First-principles data

Crystal; Symmetry; Theory; Result; lab value
BaZrO3; #74; HSE; "calculated min. direct gap 4.73 eV; calculated band gap with SOC 4.71 eV"; "BaZrO3 (cubic perovskite, Pm-3m): smallest direct gap 4.86 eV (UV-visible transmittance); BaZrO3 (perovskite, Pm-3m): band gap 5.0 eV (powder, optical spectroscopy)"
Bi2O2(SO3); #1; HSE; "calculated min. direct gap 3.92 eV; calculated band gap with SOC 2.62 eV"; -
ZrSn2F8; C2/m; HSE; "calculated min. direct gap 5.24 eV; calculated band gap with SOC 4.85 eV; calculated lowest direct energy gap with spin–orbit effects 5.21 eV"; -
Rb2PtTe2; #71; HSE; "calculated min. direct gap 2.30 eV; calculated band gap with SOC 1.57 eV"; -